DFT results

DyCr2Si2 (space group I4/mmm)
functional: r²SCAN
average interband ε₂ between 800 and 2500 nm: 19

monoclinic ordered Ga<sub>0.5</sub>Al<sub>0.5</sub>F<sub>2</sub> (space group C2/m)
functional: r²SCAN+rVV10 shifted to the HSE06 gap
index of refraction at 589 nm for light polarized 12° from the c-axis: 1.65
n(589 nm) at 14° from the a axis: 1.71
index of refraction for b-polarized light (589 nm): 1.74

C8H6EuNO8 (space group P-1)
functional: r²SCAN+rVV10
elastic modulus c<sub>45</sub>: 2.0 GPa
elastic modulus c<sub>46</sub>: 1.2 GPa
elastic modulus c<sub>56</sub>: 3.4 GPa

C2H10N2O6P2Zn2 (space group P21/c), Cl on O's site, site 4e at 0.43 0.73 0.2, in equilibrium with the phases into which the crystal would decompose
functional: r²SCAN+rVV10 with HSE06 band edges
defect formation energy with E<sub>F</sub> halfway between the VBM and CBM: 2.61 eV

cubic NbHf<sub>3</sub>N (space group Pm-3m)
functional: revTPSS
calculated band gap: 0.00 eV

rhombohedral PbSrNa<sub>2</sub>Cl<sub>6</sub> (space group R3), under +2.25% shear between [11-20] and [1-100]
functional: GGA-PBEsol
wavenumber of the lowest-lying optical phonon at the Brillouin zone centre (negative if imaginary): 60.29 cm-1
mean electronic dielectric constant ε<sub>∞</sub>: 3.062
isotropically averaged refractive index n(λ → ∞): 1.750

Cs2Ir9Al7Sb2 (space group P4/nmm)
functional: r²SCAN+rVV10
remark: with spin-orbit coupling
formation energy ΔE<sub>cp</sub> relative to the most competing phases: 34 meV/atom

InF3 (space group R-3c), -2% biaxial strain in the (0001) plane
functional: r²SCAN
remark: doubtful: the pseudopotential, basis or grid may have caused an error
cell volume per atom: 14.2 Å3/atom
observed: unstrained InF3 (R-3c): volume = 15.19 Å³/atom (diffraction)

monoclinic Hg<sub>5</sub>CdSe<sub>2</sub>Te<sub>4</sub> (space group Cm), under 1 GPa pressure
functional: MACE-MPA-0 (machine-learned potential)
wavenumber of the lowest-lying optical phonon at the Brillouin zone centre (negative if imaginary): 22.69 cm-1

tetragonal Al<sub>4</sub>CoY<sub>2</sub>Ge<sub>2</sub> (space group I4/mmm)
functional: r²SCAN
energy below which phonons contribute half of the electrical resistivity at 77 K: 18 meV

orthorhombic GaInS<sub>3</sub> (space group Cmc2<sub>1</sub>), Mg atom occupying a Ga lattice site (MgGa), Δμ at the growth limit of lowest defect ΔH<sub>f</sub>
functional: r²SCAN+rVV10 with HSE06 band edges
remark: further charges may be stable
defect formation energy at the valence band maximum (q = +3): 0.48 eV
defect formation energy at the valence band maximum (q = +2): 0.89 eV
defect formation energy at the valence band maximum (q = +1): 1.20 eV
defect formation energy at the valence band maximum (q = 0): 1.70 eV
defect formation energy at the valence band maximum (q = -1): 2.31 eV

ErCr4Al8 (space group I4/mmm)
functional: r²SCAN
net non-4f magnetic moment: 0.00 μB per formula unit

tetragonal PdSe (space group P4<sub>2</sub>/mmc)
functional: r²SCAN
incompressibility: 90 GPa

orthorhombic GaScRbF<sub>7</sub> (space group Imma)
functional: SCAN
remark: doubtful: it includes the strain energy of another functional's geometry
formation energy from the elements: -3.47 eV atom⁻¹

rhombohedral CoAg<sub>2</sub>O<sub>2</sub> (01-15) surface (space group R-3m), spin-paired calculation
functional: r²SCAN+U+rVV10
specific surface energy: 1.42 J/m2

trigonal CoNiMgF<sub>6</sub> (space group P-31c)
functional: r²SCAN+U
main component V<sub>zz</sub> of the EFG tensor at Mg: 0.43 ×10²¹ V/m²
Mg quadrupolar asymmetry parameter η<sub>Q</sub>: 0.00
Mg NQCC (absolute value): 2.06 MHz
highest pure quadrupole resonance frequency of magnesium: 0.619 MHz
main component V<sub>zz</sub> of the EFG tensor at Ni: -0.166 ×10²¹ V/m²
Ni quadrupolar asymmetry parameter η<sub>Q</sub>: 0.00